First-principles data

With r2SCAN, we obtain for the (2 1 0) surface plane of cubic Ca2NF (calcium nitride fluoride) (space group Fd-3m, cubic) (outermost layer Ca, subsurface Ca2N2F2, from the bulk band edges) a conduction band minimum below the vacuum level of 0.63 eV.
With r²SCAN+rVV10, we obtain for Mn5GeSi2 (space group Cmcm) a calculated band gap of 0.00 eV.
With r2SCAN, we obtain for tetragonal BaY2PdO5 (space group P4/mbm, tetragonal) (remark: without LO-TO splitting) an ω_max(Γ) of 712 cm^-1.
With PET-OMat-S+D3(BJ) (machine-learned potential), we obtain for triclinic C9H5F3MoO3 (space group P1, triclinic) (under an applied pressure of 2 GPa) (remark: without LO-TO splitting) an ω_max(Γ) of 3226 cm^-1. Experiment gives C9H5F3MoO3 (P1) at ambient pressure a highest zone-centre phonon of 3126 cm⁻¹ (ATR infrared spectroscopy).